DFT results

TaNiSi$_{4}$ (R$\bar{3}$m) | r2SCAN | 298.15 K entropy 146.34 J/(mol K)
ScMg4Zn7 (P3m1) | r2SCAN | convex hull distance ΔE$_{hull}$ 23 meV per atom | atomisation energy per atom 1.95 eV atom⁻¹ | N(E$_{F}$) 0.36 per eV per atom | unrenormalised electronic heat capacity coefficient 10.3 mJ/(mol K²) | density ρ 4.91 g/cm^3
amorphous As$_{23}$Ag$_{21}$Ge$_{9}$Se$_{47}$ | r²SCAN+rVV10 (remark: a learned potential made the glass) | vibrational entropy at room temperature 5.18 k_B per atom | zero-point vibrational energy 24.2 meV per atom
SmGa$_{6}$ (P4/nbm) | r2SCAN | convex hull distance ΔE$_{hull}$ 0.0 meV per atom | N(E$_{F}$) 0.12 per eV per atom | unrenormalised electronic heat capacity coefficient 1.96 mJ/(mol K²) | density ρ 7.00 g/cm^3
Zr$_{4}$CO (P2/m) | r2SCAN | convex hull distance ΔE$_{hull}$ 68 meV per atom | atomisation energy per atom 6.85 eV atom⁻¹ | N(E$_{F}$) 0.70 per eV per atom | unrenormalised electronic heat capacity coefficient 9.96 mJ/(mol K²) | density ρ 6.52 g/cm^3
Ba$_{2}$RhAgGa (P4/nmm) | r2SCAN | convex hull distance ΔE$_{hull}$ 76 meV per atom | atomisation energy per atom 3.47 eV atom⁻¹ | N(E$_{F}$) 0.51 per eV per atom | unrenormalised electronic heat capacity coefficient 6.00 mJ/(mol K²) | density ρ 5.69 g/cm^3
D022 hafnium trialuminide (HfAl3) | r²SCAN, harmonic | upper-to-lower edge frequency ratio of the lowest phonon band gap (r2SCAN, 1 if no gap) 1 | zero-point energy (ZPE) calculated with r2SCAN 42.3 meV per atom | lattice vibrational entropy (r2SCAN, T = 298 K) 104.4 J/(mol K)
NbSi (P213), (001) surface, 5.0 Å film | PBEsol+DMFT | electronic specific heat coefficient C$_{el}$/T 3.768 mJ/(mol K²)
ScBi3Ru2O9 (C2/m) | PBEsol+DMFT | electronic specific heat coefficient C$_{el}$/T 50.37 mJ/(mol K²)
Ta$_{2}$VMn$_{3}$ (P6$_{3}$/mmc) | PBEsol+DMFT | electronic specific heat coefficient C$_{el}$/T 38.202 mJ/(mol K²)
Nd$_{4}$NI$_{3}$Cl$_{2}$ (C2/m) | r²SCAN+rVV10 (remark: 4f levels left out) | convex hull distance ΔE$_{hull}$ 15 meV per atom | N(E$_{F}$) 0.08 per eV per atom | unrenormalised electronic heat capacity coefficient 1.8 mJ/(mol K²) | density ρ 5.73 g/cm^3 | DFT+SOC formation energy -1.805 eV atom⁻¹
Sr$_{2}$Pd$_{4}$Ga$_{3}$ (Cmce) | r2SCAN | convex hull distance ΔE$_{hull}$ 62 meV per atom | atomisation energy per atom 3.89 eV atom⁻¹ | N(E$_{F}$) 0.40 per eV per atom | unrenormalised electronic heat capacity coefficient 8.55 mJ/(mol K²) | density ρ 7.77 g/cm^3
ScCu6In6 (Immm) | r2SCAN | convex hull distance ΔE$_{hull}$ 24 meV per atom | atomisation energy per atom 3.37 eV atom⁻¹ | N(E$_{F}$) 0.26 per eV per atom | unrenormalised electronic heat capacity coefficient 7.9 mJ/(mol K²) | density ρ 8.37 g/cm^3
Pd6CuAu (P4/mmm) | r2SCAN | convex hull distance ΔE$_{hull}$ 1 meV per atom | atomisation energy per atom 4.05 eV atom⁻¹ | N(E$_{F}$) 1.10 per eV per atom | unrenormalised electronic heat capacity coefficient 20.72 mJ/(mol K²) | density ρ 12.57 g/cm^3 | DFT+SOC formation energy -0.062 eV atom⁻¹
Ge$_{3}$TaSb$_{23}$Se$_{43}$ (R3) | r²SCAN+rVV10, harmonic, at constant volume | isochoric heat capacity at 298 K from r2SCAN harmonic lattice dynamics 1687 J/(mol K)
YSc3Ni4 (R-3m) | r2SCAN | convex hull distance ΔE$_{hull}$ 33 meV per atom | atomisation energy per atom 4.76 eV atom⁻¹ | N(E$_{F}$) 0.64 per eV per atom | unrenormalised electronic heat capacity coefficient 12.08 mJ/(mol K²) | density ρ 5.75 g/cm^3
Nb$_{2}$Ru (I4/mmm) | PBEsol | minimum optical phonon frequency ω$_{min}$ at the Γ point (imaginary modes negative) 149.6 cm⁻¹ | coefficient of linear expansion at room temperature averaged over the three principal axes 6.539 ppm/K | mode-averaged Grüneisen parameter at room temperature 1.843 | molar heat capacity at constant pressure and 300 K 73.26 J/(mol K) | 298.15 K entropy 99.84 J/(mol K)
YNiB$_{2}$ (Amm2) | PBEsol+DMFT | electronic specific heat coefficient C$_{el}$/T 6.792 mJ/(mol K²)
amorphous Ge$_{30}$S$_{49}$Te$_{21}$ | r²SCAN+rVV10 (remark: a learned potential made the glass) | vibrational entropy at room temperature 4.22 k_B per atom | zero-point vibrational energy 36.5 meV per atom
NiSiAsP$_{2}$ (Cm) | r2SCAN | convex hull distance ΔE$_{hull}$ 103 meV per atom | atomisation energy per atom 4.00 eV atom⁻¹ | N(E$_{F}$) 0.31 per eV per atom | unrenormalised electronic heat capacity coefficient 3.65 mJ/(mol K²) | density ρ 4.54 g/cm^3
Ni$_{2}$SnBi (Pmmn) | r2SCAN | convex hull distance ΔE$_{hull}$ 42 meV per atom | atomisation energy per atom 3.81 eV atom⁻¹ | N(E$_{F}$) 0.56 per eV per atom | unrenormalised electronic heat capacity coefficient 5.28 mJ/(mol K²) | density ρ 10.25 g/cm^3 | DFT+SOC formation energy -0.060 eV atom⁻¹
rutile ruthenia (RuO2), (001) in-plane biaxial strain of -1.5% | PBEsol+DMFT | electronic specific heat coefficient C$_{el}$/T 11.751 mJ/(mol K²); vs experiment: RuO2 (P42/mnm): Sommerfeld coefficient 5.13 mJ/(mol K²) (from 1.1 to 10 K, from the heat capacity, on a single crystal)
Hg$_{2}$CdTeSe$_{2}$ (Cmc2$_{1}$) | r²SCAN+rVV10 | convex hull distance ΔE$_{hull}$ 43 meV per atom | atomisation energy per atom 2.12 eV atom⁻¹ | N(E$_{F}$) 0.002 per eV per atom | unrenormalised electronic heat capacity coefficient 0.024 mJ/(mol K²) | density ρ 7.20 g/cm^3 | DFT+SOC formation energy -0.344 eV atom⁻¹
Nb3Rh (Pm-3n) | r2SCAN | convex hull distance ΔE$_{hull}$ 0.0 meV per atom | atomisation energy per atom 6.50 eV atom⁻¹ | N(E$_{F}$) 0.56 per eV per atom | unrenormalised electronic heat capacity coefficient 5.24 mJ/(mol K²) | density ρ 9.29 g/cm^3